First-principles data

We ran r2SCAN on CaLaCu2O5 (P4/mmm) and found that its energy above the convex hull is 57 meV/atom, its E_coh is 5.21 eV/atom, its density of states at the Fermi energy is 0.07 per eV per atom, its unrenormalized Sommerfeld coefficient γ0 is 1.44 mJ/(mol K²) and its calculated density is 6.20 g cm⁻³.
When Hf3Pd4Al (P4/mmm) is calculated with r2SCAN, the energy above the convex hull is 86 meV/atom, the E_coh is 5.57 eV/atom, the density of states at the Fermi energy is 0.63 per eV per atom, the unrenormalized Sommerfeld coefficient γ0 is 11.84 mJ/(mol K²), the calculated density is 12 g cm⁻³ and the formation energy per atom including spin-orbit coupling is -0.687 eV/atom.
We ran r2SCAN on Fe5Ga2Si (I4/mmm) and found that its energy above the convex hull is 46 meV/atom, its E_coh is 4.33 eV/atom, its density of states at the Fermi energy is 0.54 per eV per atom, its unrenormalized Sommerfeld coefficient γ0 is 10.24 mJ/(mol K²) and its calculated density is 7.58 g cm⁻³.
We ran r2SCAN on ScHf2Sn2 (P4/mbm) and found that its energy above the convex hull is 135 meV/atom, its E_coh is 5.06 eV/atom, its density of states at the Fermi energy is 0.72 per eV per atom, its unrenormalized Sommerfeld coefficient γ0 is 8.45 mJ/(mol K²), its calculated density is 9.42 g cm⁻³ and its formation energy per atom including spin-orbit coupling is -0.408 eV/atom.
When In3Ga3Sn (P6_3/m) is calculated with r2SCAN, the energy above the convex hull is 136 meV/atom, the E_coh is 2.57 eV/atom, the density of states at the Fermi energy is 0.44 per eV per atom, the unrenormalized Sommerfeld coefficient γ0 is 7.21 mJ/(mol K²), the calculated density is 6.86 g cm⁻³ and the formation energy per atom including spin-orbit coupling is 0.137 eV/atom.
When WIrP (Pnma) is calculated with r2SCAN, the energy above the convex hull is 189 meV/atom, the E_coh is 6.48 eV/atom, the density of states at the Fermi energy is 0.14 per eV per atom, the unrenormalized Sommerfeld coefficient γ0 is 1.02 mJ/(mol K²), the calculated density is 16.19 g cm⁻³ and the formation energy per atom including spin-orbit coupling is -0.287 eV/atom.
We ran r2SCAN on Ni3CuC (Pm-3m) and found that its energy above the convex hull is 120 meV/atom, its E_coh is 4.97 eV/atom, its density of states at the Fermi energy is 0.56 per eV per atom, its unrenormalized Sommerfeld coefficient γ0 is 6.60 mJ/(mol K²) and its calculated density is 8.18 g cm⁻³.
When K2U2SnSe6 (C2/m) is calculated with r²SCAN+rVV10, the energy above the convex hull is 5 meV/atom, the E_coh is 4.42 eV/atom, the density of states at the Fermi energy is 0.21 per eV per atom, the unrenormalized Sommerfeld coefficient γ0 is 5.5 mJ/(mol K²), the calculated density is 5.42 g cm⁻³ and the formation energy per atom including spin-orbit coupling is -1.380 eV/atom.
We ran r2SCAN on YCoAg (Cmcm) and found that its energy above the convex hull is 76 meV/atom, its E_coh is 4.07 eV/atom, its density of states at the Fermi energy is 0.60 per eV per atom, its unrenormalized Sommerfeld coefficient γ0 is 4.26 mJ/(mol K²) and its calculated density is 7.20 g cm⁻³.
We ran r2SCAN on Ti4GeSb2 (I4/mcm) and found that its energy above the convex hull is 39 meV/atom, its E_coh is 4.57 eV/atom, its density of states at the Fermi energy is 0.77 per eV per atom, its unrenormalized Sommerfeld coefficient γ0 is 12.74 mJ/(mol K²), its calculated density is 6.33 g cm⁻³ and its formation energy per atom including spin-orbit coupling is -0.608 eV/atom.
We ran r2SCAN on V4Rh5Pt4 (I4/m) and found that its energy above the convex hull is 41 meV/atom, its E_coh is 5.76 eV/atom, its density of states at the Fermi energy is 0.81 per eV per atom, its unrenormalized Sommerfeld coefficient γ0 is 24.8 mJ/(mol K²), its calculated density is 13.68 g cm⁻³ and its formation energy per atom including spin-orbit coupling is -0.479 eV/atom.
When DyWC2 (Pnma) is calculated with r2SCAN (remark: 4f levels left out), the energy above the convex hull is 1 meV/atom, the density of states at the Fermi energy is 0.28 per eV per atom, the unrenormalized Sommerfeld coefficient γ0 is 2.60 mJ/(mol K²), the calculated density is 11.86 g cm⁻³ and the formation energy per atom including spin-orbit coupling is -0.392 eV/atom.
When Y3Sc2S7 (Cm) is calculated with r2SCAN, the energy above the convex hull is 6 meV/atom, the E_coh is 5.76 eV/atom, the density of states at the Fermi energy is 0.13 per eV per atom, the unrenormalized Sommerfeld coefficient γ0 is 3.6 mJ/(mol K²) and the calculated density is 3.78 g cm⁻³.
We ran r2SCAN on TmRu4B4 (I4_1/acd) and found that its energy above the convex hull is 0.0 meV/atom, its density of states at the Fermi energy is 0.77 per eV per atom, its unrenormalized Sommerfeld coefficient γ0 is 16.38 mJ/(mol K²) and its calculated density is 9.96 g cm⁻³.
We ran r2SCAN on Mn3CrSe6 (R3) and found that its energy above the convex hull is 46 meV/atom, its E_coh is 3.59 eV/atom, its density of states at the Fermi energy is 0.29 per eV per atom, its unrenormalized Sommerfeld coefficient γ0 is 6.9 mJ/(mol K²) and its calculated density is 5.49 g cm⁻³.
We ran r2SCAN on YAu2Al4 (Pnma) and found that its energy above the convex hull is 14 meV/atom, its E_coh is 4.25 eV/atom, its density of states at the Fermi energy is 0.23 per eV per atom, its unrenormalized Sommerfeld coefficient γ0 is 3.71 mJ/(mol K²), its calculated density is 7.71 g cm⁻³ and its formation energy per atom including spin-orbit coupling is -0.668 eV/atom.
When ZrTi2SnC (P4/mmm) is calculated with r2SCAN, the energy above the convex hull is 97 meV/atom, the E_coh is 5.85 eV/atom, the density of states at the Fermi energy is 0.36 per eV per atom, the unrenormalized Sommerfeld coefficient γ0 is 4.25 mJ/(mol K²), the calculated density is 6.38 g cm⁻³ and the formation energy per atom including spin-orbit coupling is -0.662 eV/atom.
We ran r²SCAN+rVV10 on La5Bi4Sb (I4/m) and found that its energy above the convex hull is 1 meV/atom, its E_coh is 4.76 eV/atom, its density of states at the Fermi energy is 0.07 per eV per atom, its unrenormalized Sommerfeld coefficient γ0 is 1.7 mJ/(mol K²), its calculated density is 7.61 g cm⁻³ and its formation energy per atom including spin-orbit coupling is -1.343 eV/atom.
We ran r2SCAN on Sc3Pd5Zn (P6_3/mcm) and found that its energy above the convex hull is 54 meV/atom, its E_coh is 4.61 eV/atom, its density of states at the Fermi energy is 0.48 per eV per atom, its unrenormalized Sommerfeld coefficient γ0 is 10.17 mJ/(mol K²) and its calculated density is 8.13 g cm⁻³.
When Li4Cu2GaGe (P-4m2) is calculated with r2SCAN, the energy above the convex hull is 6 meV/atom, the E_coh is 2.89 eV/atom, the density of states at the Fermi energy is 0.26 per eV per atom, the unrenormalized Sommerfeld coefficient γ0 is 4.96 mJ/(mol K²) and the calculated density is 4.73 g cm⁻³.
We ran r2SCAN on UCu2Si2 (I4/mmm) and found that its energy above the convex hull is 0.0 meV/atom, its E_coh is 4.95 eV/atom, its density of states at the Fermi energy is 0.44 per eV per atom, its unrenormalized Sommerfeld coefficient γ0 is 5.20 mJ/(mol K²), its calculated density is 8.83 g cm⁻³ and its formation energy per atom including spin-orbit coupling is -0.430 eV/atom. Experiment gives it a Sommerfeld coefficient of 20 mJ/(mol K²) (from the specific heat, on a single crystal).
When MgCu5In2 (P4/mmm) is calculated with r2SCAN, the energy above the convex hull is 80 meV/atom, the E_coh is 3.27 eV/atom, the density of states at the Fermi energy is 0.24 per eV per atom, the unrenormalized Sommerfeld coefficient γ0 is 4.56 mJ/(mol K²) and the calculated density is 8.05 g cm⁻³.
We ran r2SCAN on Hf3VIr12 (P4/mmm) and found that its energy above the convex hull is 1 meV/atom, its E_coh is 7.60 eV/atom, its density of states at the Fermi energy is 0.57 per eV per atom, its unrenormalized Sommerfeld coefficient γ0 is 21.6 mJ/(mol K²), its calculated density is 20.09 g cm⁻³ and its formation energy per atom including spin-orbit coupling is -0.768 eV/atom.
When PdPt2B (Cmcm) is calculated with r2SCAN, the energy above the convex hull is 6 meV/atom, the E_coh is 5.66 eV/atom, the density of states at the Fermi energy is 0.42 per eV per atom, the unrenormalized Sommerfeld coefficient γ0 is 3.96 mJ/(mol K²), the calculated density is 15.76 g cm⁻³ and the formation energy per atom including spin-orbit coupling is -0.225 eV/atom.